DFT results

- ZrCuSi (P-6m2, hexagonal): HSE06 atomic volume 16.0 Å³ per atom
- Fe3Ru3Ag (Cm): r2SCAN formation energy 0.09 eV atom⁻¹
- CaPtZn (P63/mmc, hexagonal): r2SCAN reflectivity at 450 nm 50 %, reflectivity at 550 nm 54 %, reflectivity at 633 nm 49 %, reflectivity at 650 nm 48 %
- Tb3ONSe2 (C2/m, monoclinic), C substitutional on N: r2SCAN with HSE06 band edges 300 K emission peak width (FWHM) for capture of a VBM hole by the -1 charge state 0.40 eV
- MgScTi (P3m1, trigonal): PBEsol bulk resistivity × MFP, directional mean 21.71 10⁻¹⁶ Ω m², ρλ figure of merit for basal-plane transport 19.02 10⁻¹⁶ Ω m², ρλ along the c-axis 30.28 10⁻¹⁶ Ω m², polycrystalline Poisson's ratio ν (Hill average) 0.275, longitudinal sound speed in the polycrystalline material 5.788 km s⁻¹, transverse sound velocity vt of the polycrystalline aggregate 3.222 km s⁻¹
- Nb–O glass (28.6 at.% Nb and 71.4 at.% O), C substitutional on O, ⟨…⟩ over sites: HSE06 (remark: this method failed its lab check; a learned potential made the glass) (0/−2) charge transition level above the VBM 3.78 eV, (0/−2) charge transition level below the CBM 0.54 eV, (+1/−2) charge transition level above the VBM 3.54 eV, (+1/−2) charge transition level below the CBM 0.78 eV
- MnBi2S4 (P-1, triclinic), Sb substitutional on Mn (site 2 of 2), 1 out of 4: r2SCAN (remark: not the ground state; doubtful: the moment doesn't fit the electron count, so bands are partly filled on this k-mesh) computed maximum gap around the Fermi energy 0.929 eV, computed energy separation between the highest filled and lowest empty states 0.000 eV
- Heusler Rh2MnSn: r2SCAN 4d orbital population per Rh atom (occupied states) 8.5, band center ε_4d − EF of occupied Rh states -2.96 eV, 3d orbital population per Mn atom (occupied states) 5.5, band center ε_3d − EF of occupied Mn states -3.11 eV, 5s orbital population per Sn atom (occupied states) 1.3, band center ε_5s − EF of occupied Sn states -8.92 eV
- LaAuO (P4/nmm), holes: HSE06 + SOC maximum power factor per unit relaxation time (PF/τ) at room temperature 12 ×10¹⁰ W/(m K² s), maximum power factor per unit relaxation time (PF/τ) at 600 K 41 ×10¹⁰ W/(m K² s), maximum power factor per unit relaxation time (PF/τ) at 900 K 77 ×10¹⁰ W/(m K² s)
- Pt5Ag2ZnB2 (P4/mbm, tetragonal): r2SCAN D(EF) with spin-orbit interaction 0.28 per eV per atom
- Bi3Al5O12 (Ia-3d, cubic), H interstitial: DD-RSH-CAM (+1/−1) charge transition level above the VBM 3.62 eV, (+1/−1) charge transition level below the CBM 1.57 eV
- TaNb2WP4 (Pmm2, orthorhombic): r2SCAN+SOC DOS within ~0.2 eV of EF 0.389 states/eV per atom
- Lu6WO12 (R-3, rhombohedral), S substitutional on O (next to 4 Lu), x_S = 8.33%: HSE06 computed maximum gap around the Fermi energy 3.757 eV, computed energy separation between the highest filled and lowest empty states 3.757 eV
- Ca2PbCdCl8 (P2/m, monoclinic): r2SCAN+rVV10 energy separation ΔE to the next valence band 0.69 eV
- hcp platinum: r2SCAN computed energy gap 0.00 eV; vs expt.: Pt (phase not stated): band gap 0 eV (a metal, no gap)
- Ge2Te3 (P1, triclinic): r2SCAN+D4 atomic volume 36.0 Å³ per atom
- BaGe4O9 (P321): r2SCAN directionally averaged linear thermal expansion coefficient αL at 1000 K 7.0 ppm/°C, directionally averaged linear thermal expansion coefficient αL at 1300 K 7.1 ppm/°C
- Ca7Rh2Au2 (Imm2, orthorhombic): r2SCAN imaginary part of the interband dielectric function at 3 eV 7.1, imaginary part of the interband dielectric function at 5 eV 3.2
- LaNi2N4 (I41/a, tetragonal): HSE06 computed energy gap 0.00 eV
- AgCu2SbS4 (I-42m, tetragonal): r2SCAN + SOC (remark: The undoped crystal's own electrons and holes change the coefficient by 10 μV/K or more up to 10¹⁹ per cm³ at 300 K, up to 10²⁰ at 600 K and up to 10²⁰ at 900 K, and the second set's often at heavier doping and lower temperature too. Those values, of which some even have their sign reversed, hang on the gap, and on giving electrons and holes the same relaxation time. r2SCAN usually makes a gap too narrow. HSE06 gives these bands a gap of 0.72 eV) intrinsic electrical conductivity in the a direction divided by the relaxation time at room temperature 0.34 ×10¹⁸ per Ω m s, intrinsic electrical conductivity in the a direction divided by the relaxation time at 600 K 1.3 ×10¹⁸ per Ω m s, intrinsic electrical conductivity in the a direction divided by the relaxation time at 900 K 3.3 ×10¹⁸ per Ω m s, intrinsic σ/τ along c at room temperature 0.75 ×10¹⁸ per Ω m s, intrinsic σ/τ along c at 600 K 2.0 ×10¹⁸ per Ω m s, intrinsic σ/τ along c at 900 K 3.8 ×10¹⁸ per Ω m s
- CrN6H18I7 (C2/m, monoclinic): r2SCAN+U+rVV10 hydrostatic pressure coefficient of the energy gap -66.0 meV/GPa, computed band gap volume deformation potential 1.01 eV, computed logarithmic volume derivative of the minimum direct bandgap 1.02 eV, volume dependence of the magnetic moment, ∂ln m/∂ln V 0.03, bulk modulus under hydrostatic loading 15.2 GPa
- hafnium mononitride (P63/mmc, hexagonal): PBEsol minimum eigenvalue of the electron-phonon resistivity tensor ρe-ph at room temperature 17.84 μΩ-cm, electrical resistivity anisotropy ratio (max/min) 3.33, ρph(77 K) from Ziman's resistivity formula 4.06 μΩ-cm, temperature coefficient of resistivity (TCR) due to electron-phonon scattering at room temperature 0.424 % per K, electron mean free time in the Drude model at room temperature 6.0 fs, PBEsol plasma energy 4.95 eV; vs expt.: HfN (Fm-3m): plasma energy 8.09 eV (film, 295 K, Drude-Lorentz fit to published optical spectra)
- Ca2Pt3Si (P63/mmc, hexagonal): r2SCAN unscreened intraband plasma energy 3.66 eV, minimum unscreened ħω_p over polarizations 2.57 eV, ħω of the lowest plasmon 12.67 eV, localized surface plasmon resonance quality factor −ε1/ε2 at 633 nm 0.18, solar absorptance of an opaque sample 41 %, luminous transmittance of a 10 nm thick film 30 %
- LiV2Mn6Ru16Al6Si (Fm-3m, cubic): r2SCAN formation energy -0.48 eV atom⁻¹